formula  space group  system  method  remark  result  experiment
OsLiKBr₆  P3̄1c, No. 163  -  r²SCAN+rVV10  -  effective DOS N_v (T = 300 K) 4.7e+20 cm^-3; energy separation to the next valence band of the same spin 0.00 eV; energy offset to the valence-band maximum of the other spin channel 0.45 eV  -
Zn₂GeSiN₄  I4̄2m, No. 121  -  DFT (r2SCAN)  -  highest phonon frequency ω_max 882 cm^-1; highest LO phonon frequency at Γ 882 cm^-1; centroid of the phonon DOS 456 cm^-1; θ_D (from mean phonon frequency) 875 K; max. phononic bandgap width 54 cm^-1; zero-point energy 84.8 meV/atom  -
SnMgBi₂O₆  R3, No. 146  gap: HSE06, wavelength: 589, thickness: 500  r²SCAN with independent particles and HSE06's gap, at long wavelengths  -  zero-frequency IPA refractive index n(0) 2.205; zero-frequency birefringence at the independent-particle level 0.038  -
C54-TiSi₂  -  Cd-for-Ti substitution, 1 out of 12  hybrid DFT (HSE06)  doubtful: it includes the strain energy of another functional's geometry  substitutional energy 4.49 eV  -
GaCoFeV  F4̄3m, No. 216  -  N12  -  mean density of states in a window of roughly ±0.2 eV centred on E_F 0.838 states/eV per atom; Fermi-surface average of v_F 1.398 10⁵ m/s; spin polarisation near the Fermi level 83.15 %; maximum atom-resolved spin moment 0.537 μ_B  -
FeRbF₆  R3̄m, No. 166  with the lattice vectors of RbRuF₆  DFT-PBEsol  -  bulk modulus K 10 GPa  -
FeCuS₂  I4̄2d, No. 122  -  revTPSS  -  calculated electronic band gap 0.14 eV  band gap = 0.53 eV
amorphous As–Se (33 at.% As and 67 at.% Se)  -  -  r²SCAN+rVV10  a learned potential made the glass  average Born dynamical charge of arsenic 1.71 e; average Born dynamical charge of selenium -0.84 e  -
Ga₂Ca₃As₄  Pnnm, No. 58  -  r²SCAN+SOC  -  Δ_SO 0.27 eV; spin-splitting energy ΔE (VB) 0.00 meV; linear-in-k valence-band spin-splitting parameter 0.00 eV Å; magnitude of the conduction-band spin splitting 0.00 meV; conduction-band spin-splitting constant α 0.00 eV Å  -
AgRhBa₄  C2/c, No. 15  -  r²SCAN+rVV10  -  first-neighbor distance r(Ba–Rh) 2.84 Å; first-neighbor distance r(Ba–Ag) 3.40 Å  -
Ni₃Co  R3̄m, No. 166  -  r²SCAN+DMFT at 600 K with a fixed double counting, paramagnetic  -  energy gap from paramagnetic DMFT 0.0 eV; maximum root-mean-square z component of the instantaneous local moment in DMFT 1.59 μ_B; largest long-lived local moment along one axis in paramagnetic DMFT 0.76 μ_B  -
Ca2Au2Ga3  C2/m  -  DFT (r2SCAN)  -  shortest Ga–Ga distance 2.68 Å; first-neighbor distance r(Au–Ga) 2.69 Å; first-neighbor distance r(Ca–Au) 3.06 Å  -
Zn₅SeS₄  P3m1, No. 156  -  DFT (r2SCAN)  signs depend on the cell's orientation  r33^el 1.68 pm/V; r13^el -0.65 pm/V; r51^el -0.64 pm/V; r22^el 0.07 pm/V  -
cubic CdS(100) on a Si(100) substrate  -  -  r²SCAN+rVV10 with HSE06 band edges  -  valence band offset E_v(CdS) − E_v(Si) -1.27 eV; conduction band offset E_c(CdS) − E_c(Si) -0.279 eV  the interface of Si with CdS: valence band offset = 1.55 eV (Si's edge is the higher, Si overlayer on f substrate, photoemission), conduction band offset = 0.24 eV (in size, amorphous Si on cleaved CdS, staggered gaps, photoemission)
AgCu₃  C2/m, No. 12  -  DFT (r2SCAN)  -  free-carrier plasma energy without interband screening 8.62 eV; minimum principal-axis bare plasma energy ħω_p,min 8.34 eV; Q_LSP (−ε′/ε″) at 633 nm 1.7; α_s (opaque sample) 18 %; luminous transmittance T_lum for a 10 nm thin film 44 %; hyperbolic spectral bandwidth Δ(ħω) 0.00 eV  -
cubic GaP  -  Mg-for-Ga substitution paired with a Ga-site vacancy  hybrid DFT (HSE06)  Mg_Ga–v_Ga can rearrange into a lower defect  μ_spin(q = -2) 0 μ_B; μ_spin(q = -3) 1 μ_B; μ_spin(q = -4) 0 μ_B  -
AuHo₃O₆  P1̄, No. 2  -  DFT (r2SCAN)  -  conduction-band effective mass at 7° to the b direction 1.0 mₑ; effective electron mass at 19° to the a direction 3.2 mₑ; electron effective mass along a direction 8° from [101̄] 7.6 mₑ  -
CuYBaTe₃  Cmcm, No. 63  temperature: 600 K  r²SCAN+rVV10  -  a-axis lattice thermal conductivity 1.3 W/(m·K); κ_lat (b axis) 0.56 W/(m·K); lattice thermal conductivity κ_l in the c direction 0.72 W/(m·K)  -
BaIn2O4  Fd-3m  -  DFT (r2SCAN)  -  shear modulus G 24.5 GPa; Young's modulus of elasticity 69.0 GPa; Poisson's coefficient ν 0.41; volumetric mass density 6.36 g/cm^3; incompressibility K 121 GPa; Ranganathan–Ostoja-Starzewski anisotropy index 3.1  -
Bi₃Sb  R3m, No. 160  -  r²SCAN+rVV10  -  V_zz at the Sb nucleus -6.30 ×10²¹ V/m²; EFG asymmetry parameter η at the Sb site 0.00; magnitude of the Sb quadrupole coupling constant 82.8 MHz; highest Sb NQR frequency 24.8 MHz  -
SrCuAs(101̄0)/InAs(100) junction  -  -  r²SCAN+rVV10  -  work of separation 1.05 J/m^2; shortest interfacial contact distance 2.37 Å; interface dipole barrier -0.697 eV  -
Mg2In3VS8  R-3m  -  DFT (r2SCAN)  -  net magnetic moment μ 0.00 μB per atom  -
wurtzite CdSe  P63mc  (21-30) surface  r²SCAN+rVV10  -  surface energy 0.44 J/m^2  -
CaMg2Pd2Ge2  R-3m  -  DFT (r2SCAN)  -  V_zz at the Ca nucleus -0.33 ×10²¹ V/m²; EFG asymmetry parameter η at the Ca site 0.00; magnitude of the Ca quadrupole coupling constant 0.330 MHz; highest Ca NQR frequency 0.071 MHz; V_zz at the Mg nucleus 0.75 ×10²¹ V/m²; EFG asymmetry parameter η at the Mg site 0.00  -
cubic CsClO4  F-43m  -  DFT (r2SCAN)  -  volumetric mass density 3.14 g/cm^3; ΔE vs. competing phases 32 meV/atom; energy of cohesion 2.96 eV/atom  CsClO4 (Pnma): density = 3.327 g/cm³ (298 K)
Fm-3m TaN(100) on I-4 Ni3P(110)  -  -  r²SCAN+rVV10  -  work of separation 3.02 J/m^2; shortest interfacial contact distance 2.55 Å; work function of TaN minus that of Ni₃P -1.56 eV  -
P63/mmc Ti2AlC(0001) on I4/mcm AgAuF4(110)  -  -  r²SCAN+rVV10 with HSE06 band edges  this method failed a lab check: a barrier's change between two metals on one substrate  n-type Schottky barrier 1.32 eV; p-type Schottky barrier 0.99 eV  -
Na₄Ga₃Ge₃O₁₂BH₄ sodalite  -  -  hybrid DFT (HSE06)  -  calculated minimum direct band gap 5.57 eV; calculated band gap including spin-orbit coupling 5.57 eV  -
C₁₂H₈MnN₄S₂  C2/c, No. 15  -  r²SCAN+rVV10  without LO-TO splitting  highest optical phonon frequency at Γ 3222 cm^-1  -
In₂B₂Al₃As₇  R3m, No. 160  (0001) in-plane biaxial strain of -2%  DFT (r2SCAN)  -  reflectance at 589 nm 32.38 %; refractive index at 589 nm 3.595; k at 589 nm 0.390; refractive index at 193 nm 1.427; k at 193 nm 2.758  -
Pb₄Te₃Se  P2/c, No. 13  -  G0W0 with spin-orbit coupling  -  calculated electronic band gap 0.31 eV  -
BeHg₂Te₃  Cmc2₁, No. 36  Li-for-Be substitution, at the chemical potential limit most favorable to the defect  r²SCAN+rVV10 with HSE06 band edges  -  formation energy at the VBM for charge state 0 0.76 eV; formation energy at the VBM for charge state -1 0.78 eV  -